Calculated properties

At the M06-SX level, cubic CsHgCl3 shows a volume per atom of 30 Å^3/atom. As measured, it has a volume of 32.20 Å³/atom (diffraction).